Computed values

Experiment gives LiFeGe2O6 (P21/c) an ordered moment of 4.48 μB (for Fe, at 1.5 K, by neutron diffraction). We ran HSE on LiFeGe2O6 (C2/c, no. 15) and found that its magnitude of the largest Fe magnetic moment within atomic spheres is 3.98 μB and its magnitude of the largest O magnetic moment within atomic spheres is 0.12 μB.